{"compound": "SrAg2Sn2", "space_group": "I4/mmm", "system": "(001) surface, ending in half a plane of Ag over Sn", "method": "r²SCAN", "surface energy [J/m2]": 0.83}
{"compound": "ordered Mg0.5Cd0.5Se", "space_group": "Pna2_1", "system": "temperature: 300", "method": "Boltzmann equation in the hybrid HSE06", "mean lattice thermal conductivity at 300 K by the Boltzmann equation in HSE06 [W/(m K)]": 5.26, "lattice thermal conductivity in its worst direction at 300 K by the Boltzmann equation in HSE06 [W/(m K)]": 4.97, "ratio of the best direction's lattice thermal conductivity to the worst's at 300 K by the Boltzmann equation in HSE06": 1.16, "mean width of the phonons, as a share of their frequency, at 300 K by the Boltzmann equation in HSE06 [%]": 1.03, "share of the lattice thermal conductivity that is tunnelling between modes at 300 K by the Boltzmann equation in HSE06 [%]": 1.77}
{"compound": "CoMn2O6", "space_group": "Cmce", "method": "r2SCAN+U+rVV10 shifted to the HSE06 gap", "refractive index at long wavelengths": 2.59, "electronic permittivity": 6.69, "refractive index at 589 nm": 2.80, "birefringence at long wavelengths": 0.572, "birefringence at 589 nm": 0.682, "Abbe number": 8.4}
{"compound": "Ba2CaCuSb2F14", "space_group": "C2/c", "method": "r2SCAN+U", "site moments (Cu) [μB]": 0.79}
{"compound": "KMgFe(PO4)2", "space_group": "P2_1/c", "method": "r2SCAN+U", "volume [Å³/atom]": 12.9}
{"compound": "MgGeSb2", "space_group": "I-42d", "system": "Sb on Ge's site", "method": "r2SCAN+rVV10 with HSE06 band edges", "transition level above valence band (+1/0) [eV]": 0.77, "transition level below conduction band (+1/0) [eV]": 0.22, "transition level above valence band (0/-1) [eV]": 0.83, "transition level below conduction band (0/-1) [eV]": 0.16}
{"compound": "BaSr2GaO4F", "space_group": "I4/mcm", "system": "V_Ga", "method": "r2SCAN with HSE06 band edges", "unpaired electrons (charge +3)": 0.00, "unpaired electrons (charge +2)": 1, "unpaired electrons (charge +1)": 0.00, "unpaired electrons (charge 0)": 1, "unpaired electrons (charge -2)": 1, "unpaired electrons (charge -3)": 0.00}
{"compound": "zinc-blende AlP", "space_group": "F-43m", "system": "+3% shear strain between [110] and [001]", "method": "HISS", "calculated smallest direct gap [eV]": 4.531, "measured": "unstrained AlP (F-43m): smallest direct gap = 3.62 eV (experimental value from Madelung's handbook)"}
{"compound": "InVF6", "space_group": "R-3", "method": "r2SCAN+U", "elastic constant (C15) [GPa]": 5.3}
{"compound": "Ca4Ni3Ga", "space_group": "Pmm2", "method": "r²SCAN", "absorption of a small sphere in water (400 to 700 nm) [μm²/μm³]": 22, "absorption of a small sphere in water (700 to 1350 nm) [μm²/μm³]": 7.1}
{"compound": "ZrNbAs", "space_group": "Pnma", "method": "r²SCAN", "volume [Å³/atom]": 18.3}
{"compound": "sphalerite ZnTe", "system": "+3% shear strain between [001] and [110]", "method": "GGA-PBEsol", "lowest optical phonon at the zone centre (negative if imaginary) [cm⁻¹]": 179.3}